Simulation summary

compound	space group	system	theory	remark	result	measured
V4N3	#139	-	HSE	-	largest unsigned sphere-projected magnetic moment among vanadium sites 1.21 μB	-
CuAu-ordered AlInAs2	-	at 300 K	r2SCAN+rVV10	-	frequency ω at which the normalized cumulative κL reaches 50% 50 1/cm; frequency ω at which the normalized cumulative κL reaches 90% 107 1/cm	-
As2Te2S	#166	start: r²SCAN	GW (G0W0@r2SCAN)	-	calculated energy gap 0.8 eV	-
PtSn2TaSe8	#6	-	HSE06+D3(BJ)	-	density of states within about 0.4 eV of the Fermi energy 0.168 states/eV per atom	-
(10-10) Al3PtY3Si2 surface	#189	17.8 Å film	DFT-LDA	doubtful: it includes the strain energy of another functional's geometry	γ_surf 1.4 J/m^2	-
OsAcSi2	#11	-	r²SCAN	-	plasma frequency 3.27 eV; rms electron group velocity at EF 4.58 ×10⁵ m/s; product of resistivity and mean free path 23.1 ×10⁻¹⁶ Ω m²; ħω_p,min 2.87 eV; largest principal plasma frequency 3.63 eV; resistivity scaling figure of merit ρλ for the best axis 20.5 ×10⁻¹⁶ Ω m²	-
Mg2V2O7	P-1	-3% biaxial strain in the (001) plane	M06-SX	-	calculated lowest direct band-gap energy E_dir 5.476 eV	-
CoY6Se5	#12	-	r²SCAN	-	44 component of the elastic stiffness tensor in Voigt notation 48.8 GPa; 55 component of the elastic stiffness tensor in Voigt notation 52.2 GPa; 66 component of the elastic stiffness tensor in Voigt notation 41.6 GPa; 15 component of the elastic stiffness tensor in Voigt notation -9.8 GPa; 25 component of the elastic stiffness tensor in Voigt notation 8.5 GPa; 35 component of the elastic stiffness tensor in Voigt notation 0.9 GPa	-
Cmc21 SrBi2Ta2O9(100) on R-3c LaAlO3(01-12)	-	-	r2SCAN+rVV10	-	minimum distance across the interface d_min 2.12 Å	-
Pb7Cl2F12	#174	-	r2SCAN shifted to the HSE06 gap+SOC	-	n(E ⊥ c) at 589 nm 2.00; nc(589 nm) 2.03	-
chalcopyrite CuBSe2	#122	-	r²SCAN	-	shear modulus 54 GPa; elastic modulus 137 GPa	-
Pb4SnS5	I4/mmm	-	r2SCAN+SOC	-	electronic band gap at the r2SCAN+SOC level 0.14 eV	Pb0.8Sn0.2S (alloy, Pnma): band gap = 1.22 eV (295 K, diffuse reflectance)